crystal	space group	system	method	remark	result	experiment
Pb4PdPtCa2	Amm2	-	DFT-PBEsol	-	volume per atom 24.6 Å3/atom	-
UEuTe4	Imm2	-	r2SCAN+rVV10	-	unsigned on-site spin magnetic moment (Eu, w/ SOC) 6.67 Bohr magnetons; unsigned on-site spin magnetic moment (U, w/ SOC) 1.94 Bohr magnetons	-
Ag2CoLa3	Cmmm	-	DFT-r2SCAN	-	absorption cross section per particle volume (C_abs/V) for a small sphere immersed in water, 400 to 700 nm 19 μm²/μm³; absorption cross section per particle volume (C_abs/V) for a small sphere immersed in water, 700 to 1350 nm 5.0 μm²/μm³	-
ordered CuIn0.5Ga0.5Te2	I-42m	-	PET-MAD-S 1.6 (machine-learned potential)	-	polycrystalline shear modulus in the Voigt-Reuss-Hill approximation 21.26 GPa; modulus of elasticity (Hill average) 55.80 GPa; elastic stiffness coefficient c11 66.12 GPa; elastic stiffness coefficient c12 42.16 GPa; elastic stiffness coefficient c13 40.82 GPa; elastic stiffness coefficient c33 66.23 GPa	-
Ir3Ba4O10	Cmce	-	DFT-r2SCAN	-	volume per atom 14.9 Å3/atom	volume = 14.98 Å³/atom (diffraction)
CoMg2Ge	P63/mmc	-	DFT-r2SCAN	-	mean interband ε″ (800–2500 nm) 21	-
Ir2Ca5	C2/c	-	DFT-r2SCAN	-	Bader partial charge averaged over Ca sites 1.19 e; Bader partial charge averaged over Ir sites -2.98 e	-
Sr2Pd3CuSi4	P-4m2	-	DFT-r2SCAN	-	modulus of rigidity (G) 42.8 GPa; E 112 GPa; Poisson's ratio 0.31; ρ_calc 6.09 g/cm^3; modulus of hydrostatic compression 98.8 GPa; AU 0.60	-
Ga2Rh3Ti3	R3m	-	DFT-r2SCAN	-	average Bader volume per Ti atom 10.4 Å³; average Bader volume per Rh atom 19.0 Å³; average Bader volume per Ga atom 13.7 Å³	-
Sr3In5	Cmcm	-	DFT-r2SCAN	-	maximum phonon energy 19 meV	-
La2AgGa10	I4/mmm	-	DFT-r2SCAN	-	DOS(EF) 0.25 per eV per atom	-
PrCe2Tl3S6	C2/m	-	r2SCAN+rVV10	4f levels left out	E_hull 0.0 meV per atom; ρ_calc 6.04 g/cm^3; total magnetization excluding the 4f moments of praseodymium 2 μB per formula unit	-
CBrN	R3m	-	HSE06+D3	-	a 6.593 Å; unit-cell parameter c 5.714 Å; ρ_calc 2.453 g/cm^3; nearest-neighbor distance averaged over all atoms 1.364 Å	CBrN (Pmmn): density = 2.005 g/cm³
Pb3SnSeTe3	P4/mmm	+3% biaxial strain in the (001) plane, other dimensions held	DFT-r2SCAN	-	frequency of the lowest Γ-point optical mode (negative values denote imaginary frequencies) -71.37 cm-1	-
ruthenium(IV) oxide (RuO2)	Pbcn	-	DFT-r2SCAN	-	DOS(EF) 0.21 per eV per atom	-
AgInCr4Se8	F-43m	(111) surface	DFT-r2SCAN	may be polar	surface energy per unit area 0.68 J m-2	-
BiSnPt2Ba	P21/m	-	r2SCAN+rVV10	-	bulk modulus B 90 GPa	-
VNa5O5 (111)	Pbcm	terminated by a half layer of Na4O2 over 2 Na	DFT-r2SCAN	-	surface energy per unit area 0.56 J m-2	-
MgO2	Pa-3	-	DFT-PBEsol	-	calculated band gap 3.87 eV	MgO2 (Pa-3): optical gap = 4.41 eV (nanostructure, UV-Vis absorption)
TeSeO4	Cc	-	r2SCAN+rVV10	-	volume per atom 15.1 Å3/atom	TeSeO4 (P1): volume = 15.14 Å³/atom (diffraction)
PuErRb2Te4	P2/m	-	r2SCAN+rVV10	-	hole effective mass at 3° from the a axis 0.51 m0; effective hole mass parallel to b 2.1 m0; hole eff. mass (3° from ab-plane normal) 6.3 m0	-
CdZnSeS	P3m1	-	HSE06 + SOC	-	intrinsic σ/τ along the a axis at 900 K 0.00033 ×10¹⁸ per Ω m s; undoped electrical conductivity over relaxation time along the c axis at 900 K 0.00029 ×10¹⁸ per Ω m s	-
CaF2	Fm-3m	-	DFT-r2SCAN	-	hydrostatic pressure coefficient of the energy gap 67.0 meV/GPa; calculated slope of Eg versus the natural logarithm of volume -6.01 eV; calculated direct-gap volume deformation potential aV -6.18 eV; modulus of hydrostatic compression 89.6 GPa	bulk modulus = 82.7 GPa (cubic, single crystal)
Y2NBr2Cl	C2/m	-	r2SCAN+rVV10	-	√⟨u_a²⟩ of Y at 298 K 0.101 Å; rms displacement u_rms of Y along [010] at T = 298 K 0.081 Å; root-mean-square displacement of yttrium along the c axis at 298 K 0.093 Å; √⟨u_a²⟩ of N at 298 K 0.104 Å; rms displacement u_rms of N along [010] at T = 298 K 0.088 Å; root-mean-square displacement of nitrogen along the c axis at 298 K 0.093 Å	-